Calculated properties

1. CrBr3 (space group R-3), double counting: following, kelvin: 600: PBEsol+DMFT at 600 K, paramagnetic theoretical energy gap of the paramagnetic state from dynamical mean-field theory 1.6 eV, maximum persistent local moment μ_loc (one Cartesian component, paramagnetic DMFT) 3.1 Bohr magnetons, highest DMFT-calculated instantaneous local moment along the quantization axis 3.31 Bohr magnetons [lab value: CrBr3 (R-3): optical gap 1.68 eV (4.2 K, optical absorption)]
2. rhombohedral SrPb₂NiO₆ (space group R3, #146), double counting: following, kelvin: 600: PBEsol+DMFT at 600 K, paramagnetic theoretical energy gap of the paramagnetic state from dynamical mean-field theory 1.0 eV, maximum persistent local moment μ_loc (one Cartesian component, paramagnetic DMFT) 1.8 Bohr magnetons, highest DMFT-calculated instantaneous local moment along the quantization axis 1.90 Bohr magnetons
3. CdCl2-type nickelous chloride (space group R3̄m, #166), double counting: following, kelvin: 600: PBEsol+DMFT at 600 K, paramagnetic theoretical energy gap of the paramagnetic state from dynamical mean-field theory 4.9 eV, maximum persistent local moment μ_loc (one Cartesian component, paramagnetic DMFT) 1.9 Bohr magnetons, highest DMFT-calculated instantaneous local moment along the quantization axis 1.91 Bohr magnetons [lab value: NiCl2 (R-3m): band gap 4.7 eV]
4. monoclinic Mg₄MnO₅ (space group C2/m, #12), double counting: following, kelvin: 600: PBEsol+DMFT at 600 K, paramagnetic theoretical energy gap of the paramagnetic state from dynamical mean-field theory 4.7 eV, maximum persistent local moment μ_loc (one Cartesian component, paramagnetic DMFT) 4.8 Bohr magnetons, highest DMFT-calculated instantaneous local moment along the quantization axis 4.85 Bohr magnetons
5. orthorhombic BeMnF₄ (space group Cmcm, #63), double counting: following, kelvin: 600: PBEsol+DMFT at 600 K, paramagnetic theoretical energy gap of the paramagnetic state from dynamical mean-field theory 7.8 eV, maximum persistent local moment μ_loc (one Cartesian component, paramagnetic DMFT) 4.9 Bohr magnetons, highest DMFT-calculated instantaneous local moment along the quantization axis 4.94 Bohr magnetons
6. lizardite-type Co₃Si₂O₅(OH)₄ (space group P31m, #157), double counting: following, kelvin: 600: PBEsol+DMFT at 600 K, paramagnetic theoretical energy gap of the paramagnetic state from dynamical mean-field theory 4.0 eV, maximum persistent local moment μ_loc (one Cartesian component, paramagnetic DMFT) 2.9 Bohr magnetons, highest DMFT-calculated instantaneous local moment along the quantization axis 2.90 Bohr magnetons
7. orthorhombic BaCoF₄ (space group Cmc2₁, #36), double counting: following, kelvin: 600: PBEsol+DMFT at 600 K, paramagnetic theoretical energy gap of the paramagnetic state from dynamical mean-field theory 5.9 eV, maximum persistent local moment μ_loc (one Cartesian component, paramagnetic DMFT) 2.9 Bohr magnetons, highest DMFT-calculated instantaneous local moment along the quantization axis 2.94 Bohr magnetons
8. Na2Co3Sb2O7 (space group P3), double counting: following, kelvin: 600: PBEsol+DMFT at 600 K, paramagnetic theoretical energy gap of the paramagnetic state from dynamical mean-field theory 3.0 eV, maximum persistent local moment μ_loc (one Cartesian component, paramagnetic DMFT) 2.8 Bohr magnetons, highest DMFT-calculated instantaneous local moment along the quantization axis 2.87 Bohr magnetons
9. layered LiCrO2 (space group R-3m), double counting: following, kelvin: 600: PBEsol+DMFT at 600 K, paramagnetic theoretical energy gap of the paramagnetic state from dynamical mean-field theory 2.9 eV, maximum persistent local moment μ_loc (one Cartesian component, paramagnetic DMFT) 2.9 Bohr magnetons, highest DMFT-calculated instantaneous local moment along the quantization axis 3.04 Bohr magnetons
10. monoclinic La₂NiRhO₆ (space group P2₁/c, #14), double counting: following, kelvin: 600: PBEsol+DMFT at 600 K, paramagnetic theoretical energy gap of the paramagnetic state from dynamical mean-field theory 0.5 eV, maximum persistent local moment μ_loc (one Cartesian component, paramagnetic DMFT) 1.8 Bohr magnetons, highest DMFT-calculated instantaneous local moment along the quantization axis 1.86 Bohr magnetons
11. monoclinic ordered K₀.₅Na₀.₅NiO₂ (space group C2/m, #12), double counting: following, kelvin: 600: PBEsol+DMFT at 600 K, paramagnetic theoretical energy gap of the paramagnetic state from dynamical mean-field theory 0.3 eV, maximum persistent local moment μ_loc (one Cartesian component, paramagnetic DMFT) 1.0 Bohr magnetons, highest DMFT-calculated instantaneous local moment along the quantization axis 1.36 Bohr magnetons
12. tetragonal LaFeO₄ (space group I4₁/amd, #141), double counting: following, kelvin: 600: PBEsol+DMFT at 600 K, paramagnetic theoretical energy gap of the paramagnetic state from dynamical mean-field theory 0.4 eV, maximum persistent local moment μ_loc (one Cartesian component, paramagnetic DMFT) 2.7 Bohr magnetons, highest DMFT-calculated instantaneous local moment along the quantization axis 3.02 Bohr magnetons
13. monoclinic KNa₂Ni₃O₆ (space group C2/m, #12), double counting: following, kelvin: 600: PBEsol+DMFT at 600 K, paramagnetic theoretical energy gap of the paramagnetic state from dynamical mean-field theory 0.0 eV, maximum persistent local moment μ_loc (one Cartesian component, paramagnetic DMFT) 1.0 Bohr magnetons, highest DMFT-calculated instantaneous local moment along the quantization axis 1.35 Bohr magnetons
14. trigonal Co₂PtO₆ (space group P3̄1m, #162), double counting: following, kelvin: 600: PBEsol+DMFT at 600 K, paramagnetic theoretical energy gap of the paramagnetic state from dynamical mean-field theory 0.0 eV, DMFT mass enhancement 1.8, electronic specific heat coefficient γ per formula unit from dynamical mean-field theory 33.3 mJ/(mol K²), maximum persistent local moment μ_loc (one Cartesian component, paramagnetic DMFT) 0.6 Bohr magnetons, highest DMFT-calculated instantaneous local moment along the quantization axis 1.51 Bohr magnetons
15. Mg2VCl6 (space group P-31m), double counting: following, kelvin: 600: PBEsol+DMFT at 600 K, paramagnetic theoretical energy gap of the paramagnetic state from dynamical mean-field theory 3.1 eV, maximum persistent local moment μ_loc (one Cartesian component, paramagnetic DMFT) 3.0 Bohr magnetons, highest DMFT-calculated instantaneous local moment along the quantization axis 3.04 Bohr magnetons
16. monoclinic Li₂MnO₃, double counting: following, kelvin: 600: PBEsol+DMFT at 600 K, paramagnetic theoretical energy gap of the paramagnetic state from dynamical mean-field theory 2.4 eV, maximum persistent local moment μ_loc (one Cartesian component, paramagnetic DMFT) 2.9 Bohr magnetons, highest DMFT-calculated instantaneous local moment along the quantization axis 3.15 Bohr magnetons [lab value: Li2MnO3 (C2/m): band gap 2.17 eV (powder, diffuse reflectance)]